How well do first-principles methods describe NaHg2 (P6/mmm)?

Volume
- calculated, PET-OMAD-S (machine-learned potential): 23.25 Å³/atom
- calculated, PET-OMat-S (machine-learned potential): 26.16 Å³/atom
- calculated, DFT (r2SCAN): 24.29 Å³/atom
- calculated, DFT-PBE: 25.8 Å³/atom
- calculated, CHGNet 0.3.0 (machine-learned potential): 26.46 Å³/atom
- calculated, DFT (LDA): 21.98 Å³/atom
- calculated, LAK: 29.81 Å³/atom
- calculated, rVV10: 25.47 Å³/atom
- calculated, DFT-PBEsol: 23.35 Å³/atom
- expt.: 23.58 Å³/atom (diffraction)

Density
- calculated, DFT-PBE: 9.09 g/cm³
- calculated, DFT-PBEsol: 10.06 g/cm³
- calculated, DFT (r2SCAN): 9.67 g/cm³
- expt.: 9.94 g/cm³ (modified AlB2 type)
- expt.: 9.96 g/cm³ (modified AlB2 type, X-ray density from lattice parameters)

Formation energy
- calculated, DFT-PBEsol: -0.265 eV/atom
- calculated, DFT (r2SCAN): -0.27 eV/atom
- calculated, PET-OMat-S (machine-learned potential): -0.246 eV/atom
- calculated, DFT-PBE: -0.252 eV/atom
- expt.: -76.4 kJ/mol, or -0.264 eV/atom (formation enthalpy, 298 K)
- expt.: -18.2 kcal/mol, or -0.263 eV/atom (formation enthalpy, 298 K)

Entropy at 300 K
- calculated, DFT-PBEsol: 158.8 J/(K mol NaHg2)
- expt.: 42 cal/(mol K) (standard entropy, 298 K)

Band gap
- calculated, rVV10: 0.00 eV
- calculated, DFT (r2SCAN): 0.00 eV
- calculated, DFT-PBEsol: 0.00 eV
- calculated, WC: 0.00 eV
- calculated, revPBE: 0.00 eV
- calculated, PW91: 0.00 eV
- calculated, LAK: 0.00 eV
- calculated, DFT (LDA): 0.00 eV
- calculated, r2SCAN+D4+SOC: 0.00 eV
- calculated, DFT-PBE: 0.00 eV
- expt.: 0 eV (hexagonal, a metal, no gap)

Lattice constant a
- calculated, DFT-PBEsol: 5.052 Å
- calculated, DFT-PBE: 5.189 Å
- expt.: 5.029 Å (modified AlB2 type)

Lattice constant c
- calculated, DFT-PBEsol: 3.152 Å
- calculated, DFT-PBE: 3.339 Å
- expt.: 3.23 Å (modified AlB2 type)
- expt.: 3.23 Å (diffraction)